First-principles data

## aluminum orthotantalate in #12
DFT (LDA) results
calculated energy band gap: 4.03 eV

## CaIn2S4 in R-3m
hybrid DFT (HSE06) results
calculated energy band gap: 1.56 eV
experiment: CaIn2S4 (Fd-3m): optical gap 2.03 eV (powder, direct, hydrothermal microspheres, UV-Vis DRS Tauc plot)

## lithium cadmium vanadate in #63
hybrid DFT (HSE06) results
calculated energy band gap: 4.46 eV

## 2H-stannic sulfide
r²SCAN+rVV10 results
calculated energy band gap: 1.75 eV
experiment: band gap 2.34 eV (indirect absorption edge at 5-300 K)

## Hf3Mo3SiAs2 in #189
DFT (r2SCAN) results
calculated energy band gap: 0.00 eV

## Ni2CoGa in #123
DFT (r2SCAN) results
calculated energy band gap: 0.00 eV

## Cd2ClF3 in #63
hybrid DFT (HSE06) results
calculated energy band gap: 4.34 eV

## Mg2P2Se6 in #14
r²SCAN+rVV10 results
calculated energy band gap: 2.12 eV